Simulation summary

Formula & Space group & Case & Method & Remark & Result & measured \\
\hline
RbNaMgO2 & C2/c & - & PBEsol & - & computed smallest direct gap 2.690 eV & - \\
Cd3Al2Se6 & R3 & cell parameters taken from Zn3Al2Se6 & evGW@r2SCAN & - & computed smallest direct gap 3.018 eV & - \\
wurtzite zinc monosulfide & - & strained +4.5% in shear between [0001] and [11-20] & DD-r2SCANH & - & computed smallest direct gap 3.825 eV & unstrained ZnS (2H, P63mc): band gap = 3.91 eV (2 K, gap at Gamma) \\
In3GaAl2Sb6 & P-4m2 & - & PBEsol+D3(BJ) & doubtful: the gap is so narrow that the bands may be crossed or inverted & computed smallest direct gap 0.121 eV & - \\
LiCa2PSe & P4/mmm & ε_biax = -4.5% in the (001) plane & r2SCAN & - & computed smallest direct gap 1.751 eV & - \\
SnGeSSe3 & P21/m & ε_biax = +3% in the (100) plane & r2SCAN+D3(BJ) & - & computed smallest direct gap 0.697 eV & - \\
Ag2Al2S3Te & C2 & - & HSE06 & - & computed smallest direct gap 2.656 eV & - \\
AgPS & Pnma & strained +4.5% in shear between [010] and [100] & WC & doubtful: the gap is so narrow that the bands may be crossed or inverted & computed smallest direct gap 0.270 eV & - \\
α-B & R-3m & +2.4% biaxial strain in the (0001) plane, other dimensions held & HSE06 & - & computed smallest direct gap 2.997 eV & B (amorphous): smallest direct gap = 1.38 eV (film, from spectral dependence of imaginary permittivity, optical constants) \\
Zn4S2SeTe & Cm & - & optB86b-vdW & - & computed smallest direct gap 0.937 eV & - \\
BeCd2O3 & Imm2 & -2.4% biaxial strain in the (001) plane & HSE06 & - & computed smallest direct gap 1.942 eV; energy relative to the unstrained cell 5.588 meV/atom; mean in-plane stress, positive in tension -3.114 GPa & - \\
C2I4S2 & P21/c & - & ωB97X & - & computed smallest direct gap 7.092 eV & - \\
GaAl2B2N5 & Cm & - & MS1 & - & computed smallest direct gap 3.548 eV & - \\
beta-hafnium molybdate & C2/c & ε_[100] = -3%, uniaxial & HSE06 & - & computed smallest direct gap 4.544 eV; energy relative to the unstrained cell 3.376 meV/atom; uniaxial stress, positive in tension -2.579 GPa & - \\
C16H8N2 & P-1 & at 3 GPa & DD-PBE0 & - & computed smallest direct gap 2.657 eV & - \\
HfTi2SnS8 & P3m1 & - & SCAN0 & - & computed smallest direct gap 2.254 eV & - \\
C6H6N2O2Te & P-1 & ε_biax = -1% in the (001) plane & r2SCAN+rVV10+SOC & - & computed smallest direct gap 2.383 eV & - \\
Be2Cd3Se2Te3 & R3m & - & HSE06 & - & computed smallest direct gap 1.425 eV & - \\
YTaN2O & C2/m & - & DD-r2SCANH & - & computed smallest direct gap 1.640 eV & YTaN2O (alloy, Pnma): band gap = 2.1 eV (diffuse reflectance) \\
MgPbSn2Te4 & P2/m & - & HSE06 & - & computed smallest direct gap 0.662 eV & - \\
AlB2N3 & Imm2 & biaxially strained by +2% in the (010) plane, cell otherwise fixed & DD-RSH-CAM & - & computed smallest direct gap 5.718 eV & - \\
InAl4As2Sb3 & Cm & +1% uniaxial strain along [010] & r2SCAN & - & computed smallest direct gap 1.319 eV & - \\
GeBi2Te4 & R-3m & ε_[11-20] = -3.6%, uniaxial & HSE06 & - & computed smallest direct gap 0.944 eV & unstrained GeBi2Te4 (R-3m): band gap = 0.2 eV \\
cinnabar (mercury(II) sulfide) & - & ε_[0001] = +0.75%, uniaxial & DD-r2SCANH & - & computed smallest direct gap 2.396 eV & unstrained HgS (α (cinnabar, hexagonal), P3121): band gap = 2.0 eV \\
In3Al3S2Te4 & Cm & cell parameters taken from In3Ga3S2Te4 & HSE06+D3(BJ) & - & computed smallest direct gap 1.859 eV & - \\
boron nitride & F-43m & ε_[111] = -1.5%, uniaxial & HSE06 & - & computed smallest direct gap 10.39 eV & BN (hexagonal layered, P63/mmc): smallest direct gap = 6.36 eV (film, 300 K, photocurrent excitation spectroscopy) \\
CdZn3Te4 & Pm & - & HSEsol+SOC & - & computed smallest direct gap 1.536 eV & - \\
Mg2Cd3S5 & R3m & - & SCAN & - & computed smallest direct gap 2.087 eV & - \\
PbSnSSe & R3m & - & PBE0-1/3 & - & computed smallest direct gap 1.036 eV & - \\
RbBaP & P63/mmc & - & HSE06 & - & computed smallest direct gap 1.621 eV & - \\
Mg2TaN3 & - & (100) surface slab, ~10 Å thick ({11-20} of the parent hexagonal lattice) & HSE06 & - & computed smallest direct gap 4.007 eV & - \\
Hg3HfSe2Br6 & P21/c & +1.12% shear strain between [100] and [010] & MS1 & - & computed smallest direct gap 2.304 eV & - \\